DFT results

formula; space group; system; measured; method; remark; result
TiRu2; Fd-3m; -; -; SevenNet-0 (machine-learned potential); -; "shear modulus (Hill average) 19.69 GPa; Young's modulus (Hill average) 57.10 GPa; elastic constant C11 201.2 GPa; elastic constant C12 183.7 GPa; elastic constant C44 33.49 GPa; Poisson's ratio (Hill average) 0.450"
LaMg8Zn4; I4/mmm; -; -; r2SCAN; -; "resistivity rise at 300 K 0.36 % per K; resistivity at 77 K 2.4 μΩ cm; resistivity of 8nm wire along best of three axes at 300 K 16 μΩ cm; current weighted mean free path at 300 K 14 nm; Drude lifetime at 300 K 17 fs; electronic thermal conductivity by Wiedemann Franz at 300 K 51 W/(m K)"
MgAg6Zn8; R-3; -; -; r2SCAN; -; "unscreened plasma energy of free electrons 6.06 eV; least unscreened plasma energy over polarisations 5.35 eV; lowest plasmon 9.57 eV; plasmonic quality −ε1/ε2 at 633 nm 1.4; sunlight absorbed by an opaque piece 20 %; daylight through a 10 nm film 22 %"
YScGa2; Amm2; -; -; r2SCAN; -; "nearest neighbours (Ga–Ga) 2.56 Å; nearest neighbours (Sc–Ga) 2.95 Å; nearest neighbours (Y–Ga) 2.96 Å"
YHfZr2N4; R3m; -; -; r2SCAN; -; resistivity times mean free path along worst axis 13.7 ×10⁻¹⁶ Ω m²
Fr3TiCl6; C2/c; -; -; r2SCAN+U+rVV10; -; "field gradient Vzz (Ti) 8.82 ×10²¹ V/m²; field gradient's asymmetry (Ti) 0.08; quadrupole coupling size (Ti) 52.6 MHz; highest NQR line (Ti) 11.3 MHz"
Ba2CrN3; P-1; -; -; r2SCAN; -; "rms displacement at 298 K (N, a) 0.110 Å; rms displacement at 298 K (N, b) 0.103 Å; rms displacement at 298 K (N, c) 0.094 Å"
CuZnAs; P63mc; -; -; LDA; -; volume 17.1 Å³/atom
Sr2GaO4; I4/mmm; -; -; r2SCAN; -; volume 13.6 Å³/atom
zinc manganite; I41/amd; neutral missing O atom, μ_O at the O-rich limit; -; r2SCAN+U; -; formation energy 4.15 eV
crystalline NbTaC2 electrode on a-HfO2, interfacial oxygen 2 nm⁻²; -; -; -; r2SCAN; a learned potential made the glass; "work function of the parted electrode 5.512 eV; unrelaxed work of separation 3.515 J/m²"
RbICl6; C2/c; -; -; r2SCAN+rVV10; -; "elastic constant (C11) 29.9 GPa; elastic constant (C12) 8.4 GPa; elastic constant (C13) 9.4 GPa; elastic constant (C22) 24.0 GPa; elastic constant (C23) 8.8 GPa; elastic constant (C33) 31.1 GPa"
CuCl (110) (F-43m) on top of ZnO (11-20) (P63mc); -; -; -; r2SCAN+rVV10; -; "work of separation 0.574 J/m²; shortest distance across 1.89 Å; interface dipole 0.238 eV"
copper germanate; C2/m; -; -; r2SCAN+rVV10; -; "electron mass within layers 3.1 m_e; electron density of states mass 7.9 m_e; effective density of conduction states at 300 K 5.6e+20 per cm³; distance to the next conduction band of its spin 0.00 eV; hole mass 4.9 m_e; hole mass within layers 3.4 m_e"
YbCoIn5; P4/mmm; Pb substitutional on In (12-fold site), 1 in every 20 substituted; -; r2SCAN+SOC; doubtful: the average over energy may be far from the value at the Fermi level itself, and can even change the other way; density of states within about 0.4 eV of the Fermi level 1.444 states/eV per atom
MnCu4Zn7; P-1; -; -; r2SCAN; -; "nearest neighbours (Cu–Zn) 2.55 Å; nearest neighbours (Mn–Cu) 2.62 Å"
Ag3PdF6; P21/c; -; -; r2SCAN shifted to the HSE06 gap; -; "calculated onset above band gap 0.08 eV; onset of direct absorption at 10 per μm 2.04 eV; direct absorption at 589 nm 21 per μm; efficiency of an ideal solar cell 0.5 μm thick by direct absorption 24.9 %"
rhenium triboride; R-3m; -; -; LAK; -; formation energy -0.11 eV/atom
MgVO2; P4/mmm; -; -; r2SCAN+U; -; calculated least direct gap 2.67 eV
K2Na3OsO6; C2/m; -; -; r2SCAN; -; "electrons per atom (filled shells, K 3p) 5.9; band centre from the valence band top (filled shells, K 3p) -13.20 eV; electrons per atom (filled shells, Os 5d) 4.8; band centre from the valence band top (filled shells, Os 5d) -6.18 eV; electrons per atom (filled shells, O 2p) 5.0; band centre from the valence band top (filled shells, O 2p) -3.18 eV"
Pd4AgS; C2/c; -; -; r2SCAN; -; "interband ε2 (0.5 eV) 51; interband ε2 (0.75 eV) 38; interband ε2 (1 eV) 31; interband ε2 (1.25 eV) 24; interband ε2 (1.5 eV) 21; interband ε2 (2 eV) 19"
P63mc InN(10-10) on Cm AlGa3N4(010) [wurtzite (11-20)]; -; -; -; r2SCAN+rVV10 with HSE06 band edges; -; "valence offset (film less substrate) 0.828 eV; conduction offset (film less substrate) -2.22 eV"
chalcopyrite magnesium silicon phosphide; -; -; band gap 2.34 eV (chalcopyrite, UV-vis-NIR transmittance); MVS; -; calculated smallest direct gap 1.822 eV
NaCl-type tin telluride; -; Bi substitutional on Te, 1 in every 16 substituted; -; r2SCAN; doubtful; substitution energy 1.11 eV
amorphous Mg50Si50 oxide; -; -; -; r2SCAN+rVV10; "a learned potential made the glass; this method failed its lab check; its conductivities tend to be low"; Allen-Feldman thermal conductivity (600 K) 1.26 W/(m K)
LaRh6Ge3Sb; P-6m2; 121Sb Mössbauer spectrum; -; r2SCAN; -; "isomer shift against InSb (Sb) 2.88 mm/s; quadrupole coupling (Sb) -0.88 mm/s; field gradient Vzz (Sb) 2.01 ×10²¹ V/m²; field gradient's asymmetry (Sb) 0.00"
chalcopyrite cadmium tin phosphide; I-42d; (001) plane strained biaxially by -3%; -; SevenNet-l3i5 (machine-learned potential); -; "energy relative to the unstrained cell 11.02 meV/atom; mean in-plane stress, positive in tension -2.245 GPa"
MgMn2O(PO4)2; Pnma; -; -; r2SCAN+U; -; "electron density of states mass 2.1 m_e; effective density of conduction states at 300 K 7.6e+19 per cm³; distance to the next conduction band of its spin 0.00 eV; distance to the conduction bottom of the other spin 2.26 eV; hole mass 2.9 m_e; hole density of states mass 4.7 m_e"
Ag2PdHg2Cl8; C2/m; -; -; r2SCAN; -; calculated band gap 1.05 eV
RaPdBr6; R-3m; -; -; r2SCAN; -; lowest optical phonon at the zone centre (negative if imaginary) -30.63 cm⁻¹
BaAcGaS4; P21/m; -; -; r2SCAN+rVV10; -; electron effective mass 0.66 m_e
Hf3Si; Cmcm; -; -; HSE06; -; calculated band gap 0.00 eV